Calculated properties

Compound & Symmetry & Case & Method & Remark & Result & experiment \\
\hline
LiAlO2 & R-3m & temperature: 300 & Boltzmann equation in PET-OMat, on a structure that the potential relaxed and DFT didn't & - & mean phonon thermal conductivity κ$_{ph}$ at 300 K from the Peierls-Boltzmann equation with a learned interatomic potential 16.72 W/mK; largest eigenvalue of the κ$_{l}$ tensor at 300 K (MLIP + BTE) 20.90 W/mK; smallest principal value of the MLIP-based BTE lattice thermal conductivity tensor at 300 K 8.36 W/mK; ratio of κ$_{L}$ along the most conductive direction to that along the least conductive at 300 K (Boltzmann transport, ML interatomic potential) 2.50; average isotopically pure lattice thermal conductivity at 300 K (BTE, machine-learning potential) 17.04 W/mK; phonon ⟨Γ/ω⟩ at 300 K (MLIP, BTE) 2.15 % & LiAlO2 (P41212): thermal conductivity 13.5 W/(m K) (300 K, experimental value quoted from Ortiz et al.) \\
triclinic GaHSe & P1, No. 1 & - & PBEsol+D3 & - & lowest optical phonon frequency at Γ (imaginary shown as negative) -56.46 cm⁻¹ & - \\
CaPbF6 & Fm-3m & Li on Ca's site & hybrid DFT (HSE06) & - & trap level E$_{t}$ − E$_{v}$ (1+/1-) 1.74 eV; trap depth E$_{c}$ − E$_{t}$ (1+/1-) 4.25 eV & - \\
cubic TbZn (100) on SiO$_{2}$ (001) [P4$_{1}$2$_{1}$2] & - & - & r2SCAN+rVV10 & - & closest atomic contact across the interface 2.17 Å; potential step due to the interface dipole -2.51 eV & - \\
BeHgTe₂ & Cm, No. 8 & - & HSE06 with spin–orbit coupling & - & thermopower of the undoped material at 900 K assuming DOS-proportional scattering 130 μV/K & - \\
monoclinic La$_{6}$P$_{2}$STe$_{3}$(001) & C2/m, No. 12 & terminated by half a layer of S over La & r2SCAN+rVV10 & - & γ$_{surf}$ 1.09 J/m2 & - \\
rhombohedral CCr$_{2}$Rh & R3m, No. 160 & - & DFT (r2SCAN) & - & first-neighbor distance r(Cr–C) 1.96 Å; first-neighbor distance r(Cr–Rh) 2.63 Å & - \\
monoclinic Ir$_{2}$Sb$_{2}$TiZr & Pm, No. 6 & - & DFT (r2SCAN) & - & mean atomic volume 20.2 Å^3/atom & - \\
orthorhombic La$_{2}$OSe$_{2}$ & Pnma, No. 62 & T = 600 K & r2SCAN+rVV10 & - & κ$_{ph}$ 1.2 W/mK; lattice thermal conductivity without isotope scattering 1.2 W/mK; lattice thermal conductivity at a grain size of 100 nm 1.0 W/mK; phononic thermal diffusivity 0.75 mm²/s; ρc_v 1.62 MJ/(m³ K); heat-capacity-weighted anharmonic phonon linewidth as a percentage of frequency 4.3 & - \\
triclinic KO$_{4}$RuTl & P$\bar{1}$, No. 2 & - & r2SCAN+rVV10 & - & m$_{e}$* (19° from a*) 4.1 m_e; m$_{e}$* (15° from [1$\bar{1}$1]) 14 m_e; m$_{e}$* (11° from [1$\bar{1}$$\bar{1}$]) 23 m_e & - \\
tetragonal AgGa$_{4}$Mg$_{5}$ & P4/mmm, No. 123 & - & DFT (r2SCAN) & - & imaginary part of the interband dielectric function at 3 eV 11; imaginary part of the interband dielectric function at 5 eV 1.6 & - \\
cubic Cs$_{2}$F$_{6}$Sb & Fm$\bar{3}$m, No. 225 & - & DFT (r2SCAN) & - & density 4.264 g/cm^3; average nearest-neighbor distance ⟨d$_{NN}$⟩ 2.307 Å; cell parameter a 9.210 Å; ⟨d⟩ from the Sb site to its 6 NNs 2.033 Å & - \\
monoclinic As$_{2}$Ga$_{3}$InP$_{2}$(010) & Cm, No. 8 & thickness t = 10.0 Å & DFT (r2SCAN) & - & γ$_{surf}$ 0.75 J/m2 & - \\
tetragonal CuGaS$_{2}$ (103) with a tetragonal TiAl (101) overlayer & - & - & r2SCAN+rVV10 with HSE06 band edges & this method failed a lab check: a barrier's change between two metals on one substrate & n-type barrier height 1.12 eV; p-type barrier height 1.07 eV & - \\
tetragonal B$_{4}$CrV & I$\bar{4}$m2, No. 119 & - & DFT (r2SCAN) & - & size of the Cr NMR quadrupolar coupling C$_{Q}$ 1.51 MHz; highest-frequency Cr NQR line 0.771 MHz & - \\
orthorhombic Bi$_{2}$O$_{8}$WY & Cmmm, No. 65 & - & DFT (r2SCAN) & - & Y 4d partial density of states at the Fermi level per eV per Y atom 0.041; Bi 6s partial density of states at the Fermi level per eV per Bi atom 0.38; Bi 6p partial density of states at the Fermi level per eV per Bi atom 0.035; W 5d partial density of states at the Fermi level per eV per W atom 0.13; O 2p partial density of states at the Fermi level per eV per O atom 0.30 & - \\
Ca2MnI6 & R-3 & sheet, 2 layers & rVV10 & - & surface ionization energy 6.04 eV & - \\
cubic AlPdRhSc & F$\bar{4}$3m, No. 216 & - & DFT (r2SCAN) & elastically unstable & density 7.60 g/cm^3 & - \\
orthorhombic PdS$_{2}$ & Pbca, No. 61 & - & r2SCAN+rVV10 & - & average on-site force constant of Pd 193 N/m; average on-site force constant of S 187 N/m & - \\
a-ZrO$_{2}$/MoOs interface & - & - & r2SCAN with HSE06 band edges & a learned potential made the glass; doubtful & p-type barrier height 3.747 eV & - \\
witherite (BaCO3) & Pnma & interstitial Li & r2SCAN with HSE06 band edges & further charges may be stable & number of unpaired electrons per defect of charge +1 0.00; number of unpaired electrons per defect of charge 0 1 & - \\
LaIn2Bi2 & Cmcm & - & r2SCAN+rVV10 & - & bulk resistivity times mean free path along the axis where the product is largest 62.7 ×10⁻¹⁶ Ω m² & - \\
monoclinic As$_{2}$Ca$_{2}$Pd$_{3}$ & C2/m, No. 12 & - & DFT (r2SCAN) & - & B$_{0}$ 82 GPa & - \\
orthorhombic As$_{6}$Ca$_{5}$Ge$_{2}$(100) & Pbam, No. 55 & - & DFT (r2SCAN) & may be polar & γ$_{surf}$ 0.68 J/m2 & - \\